First-principles data

formula  symmetry  method  remark  highest zone-center phonon frequency [cm-1]  lab value
BiVO$_{4}$ (bismuth vanadate)  Pnna, orthorhombic  r2SCAN  without LO-TO splitting  924  BiVO4 (monoclinic, C2/c): highest zone-centre phonon 825 cm⁻¹ (powder, Raman spectroscopy)